First-principles data

## PbAg₄SeI₄ (P3m1)
r2SCAN results
formation energy from the elements: -0.3 eV/atom

## full-Heusler SnNiRh₂
PBE results
cell volume per atom: 15 Å^3/atom
measured: volume = 14.44 Å³/atom (diffraction)

## PdGeF₆ (R3̄)
r2SCAN results
cell volume per atom: 12 Å^3/atom

## Er₃Sm₂Na₃Cl₁₈ (P6̄)
r2SCAN+rVV10 results
ρ: 4.28 g/cm³
energy above the convex hull of competing phases: 25 meV atom⁻¹

## HgPt₅As (P4/mmm)
r2SCAN+rVV10 results
net magnetization: 0.0 μB per atom

## niobium-doped WSe₂ with a dopant concentration of 10^20.6 cm⁻³, annealed at 700 °C after growth at 1100 °C, an anion share of 0.6 and a hydrogen partial pressure of 10^0 bar
HSE06 with charged-cell correction results
acceptor level EA: 0.139 eV

## vacancy-ordered double perovskite PtCs₂I₆
HSE06@PBE results
calculated band gap Eg: 1.3 eV
measured: optical gap = 1.3 eV (powder, UV-vis-NIR with integrating sphere)

## antiperovskite PdNi₃N
r2SCAN results
maximum on-site magnetic moment: 0.51 Bohr magnetons
magnetic polarization J: 0.40 T
abs(P(EF)): 65 %
energy change from FM to the most stable non-FM ordering: 19 meV per magnetic atom

## TcTaTi (I4mm)
r2SCAN+rVV10 results
ρ: 11.38 g/cm³
cohesive energy: 7.05 eV/atom
total density of states (TDOS) at EF: 0.756 per eV per atom

## Cs2NaGaF6 (C2/m)
HSE06 results
calculated smallest direct gap: 7.89 eV

## SrCo2PtO6 (Cmmm)
r2SCAN results
ρ: 7.78 g/cm³
cohesive energy: 4.81 eV/atom
total density of states (TDOS) at EF: 0.335 per eV per atom

## SrPbO3 (R3c)
r2SCAN+rVV10 results
formation energy from the elements: -2.0 eV/atom
measured: SrPbO3 (Pnma): formation enthalpy = -949.4 kJ/mol (powder, 298.15 K, isoperibol solution calorimetry in 6M HCl)